{"compound": "Pb₂Se₄Si", "space_group": "P2₁/c", "method": "r2SCAN+rVV10", "volume [A^3/atom]": 28.4, "experiment": "volume 27.97 Å³/atom (diffraction)"}
{"compound": "Ge₂LaNiSi", "space_group": "I4mm", "method": "r²SCAN", "volume [A^3/atom]": 18.1}
{"compound": "NiV", "space_group": "P4/nmm", "method": "DFT-LDA", "volume [A^3/atom]": 11.3}
{"compound": "Al₆As₅Sb", "space_group": "P4̄m2", "system": "P = 1 GPa", "method": "PET-OMAD-S (machine-learned potential)", "volume [A^3/atom]": 23.5}